{"compound": "Mn₁₃Cr₃O₃₂", "space_group": "C2/m, no. 12", "method": "r2SCAN+U shifted to the HSE06 gap", "computed blueshift of the absorption onset from the bandgap [eV]": 0.22, "absorption coefficient at 589 nm from direct transitions [per μm]": 0.00, "ideal solar cell efficiency for a 0.5 μm thick absorber with direct absorption only [%]": 14.6}
{"compound": "VSbF₁₀", "space_group": "P1̄, no. 2", "method": "r2SCAN+rVV10", "computed VBM–CBM gap [eV]": 3.01}
{"compound": "La6Ni6P17", "space_group": "I-43m", "method": "r2SCAN", "principal component of the electric field gradient at the lanthanum site [×10²¹ V/m²]": 1.00, "lanthanum electric field gradient (EFG) asymmetry parameter": 0.31, "unsigned quadrupole coupling constant (QCC) of La [MHz]": 4.97, "highest nuclear quadrupole resonance frequency of lanthanum [MHz]": 1.06, "principal component of the electric field gradient at the nickel site [×10²¹ V/m²]": -3.62, "nickel electric field gradient (EFG) asymmetry parameter": 0.00}
{"compound": "CuPd(110) deposited on Nb₂O₅(110) (B-type pentoxide type)", "method": "r2SCAN+rVV10", "remark": "this method failed a lab check: a work of adhesion's change between two substrates", "work of separation W_sep [J/m^2]": 1.12, "W_adh (upper limit 2 × metal surface energy) [J/m^2]": 1.12, "equilibrium wetting angle θeq [degrees]": 115}
{"compound": "CsNaWS4", "space_group": "P21/m", "method": "r2SCAN+rVV10", "average Bader volume of Cs [Å^3]": 38.1, "average Bader volume of Na [Å^3]": 9.9, "average Bader volume of W [Å^3]": 14.8, "average Bader volume of S [Å^3]": 34.6}
{"compound": "fcc elemental tantalum", "method": "r2SCAN", "remark": "doubtful: the cell is unstable against strain in DFT", "C11 [GPa]": 134.2, "C12 [GPa]": 232.2, "C44 [GPa]": 83.14}
{"compound": "BaCaAg₃", "space_group": "Cmcm, no. 63", "method": "r2SCAN", "elastic stiffness C44 [GPa]": 17.9, "elastic stiffness C55 [GPa]": 20.0, "elastic stiffness C66 [GPa]": 16.4}
{"compound": "Cs₂Ag₂MnCl₆", "space_group": "C2/m, no. 12", "method": "r2SCAN+U+rVV10", "largest sphere-integrated spin magnetisation [μB]": 4.47}
{"compound": "CuPtS₂", "space_group": "P4₂/mmc, no. 131", "method": "r2SCAN+rVV10", "computed VBM–CBM gap [eV]": 0.00}
{"compound": "Pd₂PtAu₂", "space_group": "C2/m, no. 12", "method": "r2SCAN", "partial DOS of Pd 4d states at EF per eV and Pd atom": 1.16, "partial DOS of Pt 5d states at EF per eV and Pt atom": 1.59, "partial DOS of Au 5d states at EF per eV and Au atom": 0.33}
{"compound": "Ca₃AuZn₈", "space_group": "R3m, no. 160", "method": "r2SCAN", "formation energy [eV atom⁻¹]": -0.27}
{"compound": "α-GaPO4", "space_group": "P3121", "system": "Cl on O's site, site 6c at 0.13 0.73 0.8, in the growth that favours it most", "method": "r2SCAN with HSE06 band edges", "formation energy ΔEf with the Fermi level at the center of the bandgap [eV]": 0.98}
{"compound": "caesium hexachlorogermanate", "space_group": "Fm3̄m, no. 225", "system": "Cs-site vacancy", "method": "r2SCAN+rVV10 with HSE06 band edges", "zero-phonon line for electron capture in charge state 0 [eV]": 1.89, "reorganisation energy λ for electron capture by a centre of charge 0 [eV]": 1.46, "average phonon energy ⟨ħω⟩ for electron trapping at a defect of charge 0 [meV]": 30, "Huang–Rhys factor S (lower bound, electron capture, q = 0)": 48.5, "classical NMP barrier (e⁻ capture, initial charge state 0) [eV]": 0.03}
{"compound": "Sr₃Ga₃Ge₂TaO₁₄", "space_group": "P321, no. 150", "system": "T/K = 300", "method": "r2SCAN", "κL [W m-1 K-1]": 1.7, "lattice thermal conductivity κ_pure of isotopically pure material [W m-1 K-1]": 1.7, "phonon thermal conductivity for a grain size of 100 nm [W m-1 K-1]": 1.5, "thermal diffusivity of the lattice [mm²/s]": 0.73, "constant-volume heat capacity [MJ/(m³ K)]": 2.32, "anharmonic linewidth/frequency (heat-capacity-weighted, %)": 3.0}
{"compound": "RbBiCr₄O₁₄", "space_group": "P2₁/c, no. 14", "system": "Ba replacing Rb, chemical potential limit: equilibrium with host decomposition phases", "method": "r2SCAN with HSE06 band edges", "remark": "further charges may be stable", "formation energy (charge +1, Fermi level at VBM) [eV]": -1.63, "formation energy (charge 0, Fermi level at VBM) [eV]": 0.88}
{"compound": "cubic TiRu(100)/trirutile MgSb₂O₆(100) interface", "method": "r2SCAN+rVV10 with HSE06 band edges", "remark": "this method failed a lab check: a barrier's change between two metals on one substrate", "φBn [eV]": -0.230, "φBp [eV]": 3.50}
{"compound": "MoPt3P5", "space_group": "Pca21", "method": "r2SCAN+rVV10", "ρ [g/cm3]": 9.88, "ΔE vs. competing phases [meV atom⁻¹]": 148, "atomization energy per atom [eV atom⁻¹]": 5.26, "density of states at the Fermi level [per eV per atom]": 0.19}
{"compound": "O-Te glass (33.3 at.% Te, balance O)", "system": "Al replacing Te, mean over sites, Fermi level at the valence band's top, against fcc Al and trigonal Te", "method": "r2SCAN", "remark": "the same calculation in HSE06 failed its lab check; a learned potential made the glass", "E_form for charge state 0 [eV]": -3.79, "E_form for charge state -1 [eV]": -3.40}
{"compound": "CaRhCuSi₂", "space_group": "I4̄m2, no. 119", "method": "r2SCAN", "L* (CIELAB colour)": 76, "color coordinate a*": 7, "colour coordinate b*": 17, "CIELAB chroma C*": 18}
{"compound": "PbBi₂F₈", "space_group": "C2/m, no. 12", "method": "r2SCAN shifted to the HSE06 gap", "refractive index at 589 nm at 24° to the c axis": 1.84, "refractive index n at 12° from [100] (λ = 589 nm)": 1.87, "index of refraction along b at a wavelength of 589 nm": 1.87}
{"compound": "BaGe2", "space_group": "Pnma", "system": "N on Ge's site, site 4c at 0.2 0.25 0.46", "method": "r2SCAN with HSE06 band edges", "transition level ε(+1/-1) measured from the VBM [eV]": 0.76, "transition level ε(+1/-1) measured down from the CBM [eV]": 0.23}
{"compound": "CuH6N2Br", "space_group": "C2/c", "system": "Ge substituting for N, 1 in 12", "method": "r2SCAN0", "computed energy gap between occupied and unoccupied states [eV]": 0.000}
{"compound": "Sr2MgAu3Zn4", "space_group": "P-4m2", "method": "r2SCAN", "unscreened intraband plasma energy [eV]": 5.23, "unscreened plasma energy (minimum over polarisation directions) [eV]": 3.85, "lowest plasmon energy ħω_pl [eV]": 9.39, "plasmonic figure of merit −ε′/ε″ at 633 nm": 1.1, "total solar absorptance of an opaque surface [%]": 27, "visible transmittance T_vis at a film thickness of 10 nm [%]": 33}
{"compound": "Mg2Ga2Se3S2", "space_group": "P-3m1", "method": "r2SCAN+rVV10", "average phonon frequency of the Mg atoms [cm^-1]": 228, "average phonon frequency of the Ga atoms [cm^-1]": 179, "average phonon frequency of the Se atoms [cm^-1]": 147, "average phonon frequency of the S atoms [cm^-1]": 249}
{"compound": "Cr₂CAs", "space_group": "P6₃/mmc, no. 194", "method": "r2SCAN", "atomic volume [Å3/atom]": 11.9}
{"compound": "HfZr₂Pt₉", "space_group": "P4/mmm, no. 123", "method": "r2SCAN", "bulk modulus K [GPa]": 245}
{"compound": "brannerite-type ZnV2O6", "space_group": "C2/m", "system": "(20-1) surface, ending in O over V", "method": "r2SCAN", "scalar surface stress ½ Tr f (positive if tensile) [N/m]": -0.1}
{"compound": "Lu₃Sc₂Te₇", "space_group": "C2/m, no. 12", "method": "r2SCAN", "ρ [g/cm3]": 7.08, "ΔE vs. competing phases [meV atom⁻¹]": 80, "atomization energy per atom [eV atom⁻¹]": 4.51, "density of states at the Fermi level [per eV per atom]": 0.32}
{"compound": "tin hexathiohypodiphosphate", "space_group": "R3̄, no. 148", "system": "conduction electrons", "method": "HSE06 + SOC", "Seebeck coefficient at 900 K and a carrier concentration of 1e+18 cm⁻³ [μV/K]": -730, "Seebeck coefficient at 900 K and a carrier concentration of 1e+19 cm⁻³ [μV/K]": -532, "Seebeck coefficient at 900 K and a carrier concentration of 1e+20 cm⁻³ [μV/K]": -333, "Seebeck coefficient at 900 K and a carrier concentration of 1e+21 cm⁻³ [μV/K]": -134}
{"compound": "Fr2MnPo2", "space_group": "Ibam", "method": "r2SCAN+rVV10", "Mn-site μ_spin magnitude (incl. SOC) [μB]": 4.39}
{"compound": "manganese bismuth selenide", "space_group": "C2/m, no. 12", "method": "r2SCAN+rVV10", "distance to the convex hull [meV atom⁻¹]": 48, "atomization energy per atom [eV atom⁻¹]": 3.30, "ρ [g/cm3]": 7.00, "ΔEf with SOC [eV atom⁻¹]": -0.455}
{"compound": "tetragonal magnesium difluoride", "method": "PBE", "isotropic shear modulus [GPa]": 49.4, "Young's modulus (isotropic average) [GPa]": 125, "Poisson's ratio (polycrystalline average)": 0.271, "C11 [GPa]": 126, "C12 [GPa]": 78.5, "C13 [GPa]": 57.5, "measured": "shear modulus 54.7 GPa (298 K, ultrasonic pulse superposition), Young's modulus 114 GPa (polycrystal), Poisson's ratio 0.27, C11 137 GPa (tetragonal, single crystal, 298 K), C12 90.03 GPa (single crystal, 300 K), C13 61.5 GPa (tetragonal, single crystal, 298 K)"}